- RbLi2Ga2B3O9 (No. 13): r2SCAN εs 6.6
- TiAg2Fr2Te4 (No. 21): r2SCAN εs 9.1
- CdMoO2(PO4) (P21/c): r2SCAN+U and HSE06 εs 10.0
- Li2CuPS4 (I-4): LDA εs 8.1
- Be2MgS3 (No. 9): r2SCAN εs 7.3
- RbSbO2 (No. 15): r2SCAN εs 9.3
- La2WN4 (Fddd): r2SCAN εs 20.9
- ScAlO3 (P21/m): r2SCAN εs 9.8
- Cd2PAt (No. 122): r2SCAN (remark: doubtful) εs 12.9
- FeCr2SeS3 (Cm): r2SCAN+U and HSE06 εs 13.6
- HgMg3S4 (No. 215): r2SCAN εs 8.5
- ZnCdMgTeSe2 (No. 5): r2SCAN εs 9.2
- ZrYBaN3 (No. 15): HSEsol εs 32.4
- BiTaO4 (P2/c): r2SCAN εs 49.0; vs lab value: BiTaO4 (phase not stated): static permittivity = 43.5 (ceramic, at microwave frequency)
- In4GeS4 (No. 205): r2SCANh εs 11.1
- CH3CoNa3O7P2 (P21/m): r2SCAN+rVV10 and HSE06 εs 5.3
- tetragonal rutile tin dioxide: PBEsol εs 12.5; vs lab value: static permittivity = 9 (ceramic)
- Mg4SeTe3 (No. 160), (0001) biaxial strain, ε = -0.8%: r2SCAN εs 7.2
- TiRb2Cl4Br2 (No. 139): PBEsol εs 9.1
- BiO2 (bismuth dioxide) (No. 15), [001] axis strained uniaxially by +1%: r2SCAN εs 26.0
- KSbTe2 (No. 166): PBEsol (remark: doubtful) εs 35.7
- LaTaON2 (lanthanum tantalum oxynitride) (No. 14): r2SCAN εs 257.0; vs lab value: LaTaON2 (alloy, C2/m): static permittivity = 200
- Rb2Na2ZrS3Se (P1), on the lattice of Cs2Na2ZrS3Se: r2SCAN εs 6.8
- Na4OBrI (No. 107): PBEsol εs 9.2
- SnHfSr2O6 (No. 14): r2SCAN εs 20.2
- ScAl2N3 (Cmc21): r2SCAN εs 11.2
- PdTl2F3Br (No. 38): PBEsol (remark: doubtful) εs 17.0
- AlInP2 (No. 115): r2SCAN εs 10.9
- AuO (No. 14): r2SCAN εs 12.3
- Cs2NaGaH6 (Fm-3m): LDA εs 10.2
- vacancy-ordered double perovskite cesium platinum iodide: r2SCAN and r2SCAN+rVV10 εs 7.4
- BeMg2ZnTe4 (P-42m): r2SCAN εs 8.6